Computed values

| Crystal | Symmetry | System | measured | Theory | Remark | Result |
|---|---|---|---|---|---|---|
| tetragonal Ag3LiPd2Y6 | No. 107 | - | - | DFT-PBEsol | without LO-TO splitting | highest optical phonon frequency at Γ 328 cm^-1 |
| perovskite gadolinium scandate | - | neutral Sc vacancy (VSc) | - | DFT (r2SCAN) | - | change in total supercell magnetisation on introducing a vacancy 1 μB |
| hexagonal Fe6NbGe6 | No. 191 | - | - | DFT (r2SCAN) | - | root-mean-square displacement of niobium along the c axis at 298 K 0.064 Å; u_rms of Nb perpendicular to c at 298 K 0.069 Å; root-mean-square displacement of iron along the c axis at 298 K 0.064 Å; u_rms of Fe perpendicular to c at 298 K 0.064 Å; root-mean-square displacement of germanium along the c axis at 298 K 0.063 Å; u_rms of Ge perpendicular to c at 298 K 0.076 Å |
| tetragonal Ca3PClBr2 | No. 123 | - | - | HLE16 | - | CBM effective mass 0.64 m₀ |
| orthorhombic ZnTbRbTe3 | No. 63 | - | - | r²SCAN+rVV10 | - | modulus of elasticity in shear 13.2 GPa; modulus of elasticity in tension 33.3 GPa; ν 0.26; calculated density 5.66 g/cm^3; hydrostatic bulk modulus 21.8 GPa; universal elastic anisotropy (AU) 3.3 |
| monoclinic FeMn3AsP3 | No. 6 | - | - | DFT (r2SCAN) | - | average volume per atom 13 A^3/atom |
| I41/amd Mo2N(001) on Pm-3m ZrIr3(100) | - | - | - | r²SCAN+rVV10 | - | ideal work of separation (W_sep) 4.57 J/m²; shortest distance across the interface 2.14 Å; contact potential difference Φ(Mo2N) − Φ(ZrIr3) -1.52 eV |
| orthorhombic AlCaSr2Ge2 | No. 72 | - | - | DFT (r2SCAN) | - | calculated Eg 0.0 eV |
| Sr4Ga6O12(O2) | R3 | - | - | hybrid DFT (HSE06) | - | calculated Eg 4.1 eV |
| delafossite AgAlO2 | R-3m | Fe on Al's site | - | r²SCAN with HSE06 band edges | - | trap depth Ec − Et (+1/0) 1.98 eV; trap level Et − Ev (0/-1) 2.67 eV |
| tetragonal CdAu2SiTe4 | No. 82 | - | - | PET-OMat-S (machine-learned potential) | - | average volume per atom 32 A^3/atom |
| tetragonal Ca4NTe2 | No. 139 | - | - | r²SCAN+rVV10 | - | electric field gradient Vzz at N 1.00 ×10²¹ V/m²; ηQ(N) 0.00; absolute value of the nuclear quadrupole coupling constant of nitrogen 0.493 MHz; highest NQR transition frequency for N 0.370 MHz; electric field gradient Vzz at Te -5.05 ×10²¹ V/m²; ηQ(Te) 0.00 |
| AlIn8 | - | film with its surfaces parallel to the (100) planes, roughly 10 Å in thickness, outermost In sites occupied by Pb | - | WC | doubtful | density of states within about 0.2 eV of the Fermi energy 0.500 states/eV per atom |
| chalcopyrite BeGeAs2 | - | As vacancy (VAs), Δμ at the growth limit of lowest defect ΔHf | - | r²SCAN with HSE06 band edges | - | formation energy in the +1 charge state with the Fermi level at the valence band maximum 2.08 eV; formation energy in the 0 charge state with the Fermi level at the valence band maximum 2.20 eV; formation energy in the -1 charge state with the Fermi level at the valence band maximum 2.78 eV |
| AlCu | P21/m | (010) surface, 6.0 Å film | - | MS-PBEl | doubtful: it includes the strain energy of another functional's geometry | surface formation energy 1.4 J/m² |
| monoclinic AuPd4B | No. 12 | - | - | DFT (r2SCAN) | - | logarithmic moment ω_log of the Eliashberg spectral function at the r2SCAN level 13.2 meV; λep⟨(ħω)²⟩ 76 meV² |
| triclinic C7H3Cl2NO | No. 2 | - | - | r²SCAN+rVV10 | - | energy separation between the two highest valence bands 0.13 eV |
| SrGa2O4 | P21/c | interstitial O | - | r²SCAN with HSE06 band edges | further charges may be stable | number of unpaired spins in charge state +1 1; number of unpaired spins in charge state 0 0.00; number of unpaired spins in charge state -2 0.00 |
| orthorhombic Cu2Sr2O5 | No. 55 | +2.4% axial strain in the [100] direction | - | PET-OMAD-S (machine-learned potential) | - | strain energy 2.572 meV per atom; stress along the uniaxial loading direction (positive for tension) 2.804 GPa |
| rhombohedral SnIn3Sr3Ge2H3 | No. 146 | - | - | DFT (r2SCAN) | - | average volume per atom 23 A^3/atom |
| orthorhombic ordered Cs0.5K0.5CuI2 | No. 23 | - | - | hybrid DFT (HSE06) | - | calculated Eg 3.7 eV |
| ringwoodite (magnesium orthosilicate) | - | - | volume = 9.36 Å³/atom (diffraction) | revTPSS | - | average volume per atom 9 A^3/atom |
| rhombohedral Bi | R-3m | Co substituting for Bi, 1 in 32 | - | DFT (r2SCAN) | - | cell parameter a 4.473 Å; c 12.24 Å; ⟨d⟩ from the doped site to its 6 NNs 2.849 Å; change in cell volume per atom -3.895 % |
| Na2LiAu3C6 | R32 | - | - | DFT-PBEsol | - | formation enthalpy 0.3 eV per atom |
| triclinic C16H2Br2F10N4 | No. 2 | - | - | r²SCAN+rVV10 | - | E_hull 194 meV per atom; atomization energy per atom 5.29 eV per atom; calculated density 2.47 g/cm^3 |
| cubic barium stannate | - | - | - | the Wannier-Mott model (on r²SCAN's masses and permittivity) | by the Wannier-Mott model | calculated binding energy of the exciton associated with the optical gap 0.11 eV |
| orthorhombic Cr2MnTeO8 | No. 65 | - | - | r²SCAN+U | - | conduction-band effective mass along c 0.59 m₀; me* along b 0.76 m₀ |
| tetragonal Pt4BaSi4 | No. 87 | - | - | DFT (r2SCAN) | - | bulk elastic modulus 133 GPa |
| ZnBe2Si3N6 | C222 | - | - | DFT (r2SCAN) | - | bulk elastic modulus 232 GPa |
| rhombohedral GaAuO2 | No. 166 | (11-20) surface, outermost layer GaAuO2, subsurface GaAuO2, from the bulk band edges | - | DFT (r2SCAN) | - | surface ionisation energy 4.8 eV |
| AlPO4 | P21 | - | AlPO4 (phase not stated): optical gap = 8.1 eV | DD-r²SCANH | - | calculated Eg 10.6 eV |
| CaWO4 | I41/a | - | - | G₀W₀@r²SCAN | - | offset of the lowest direct bandgap above the fundamental bandgap in one-shot GW before excitonic corrections 0.00 eV |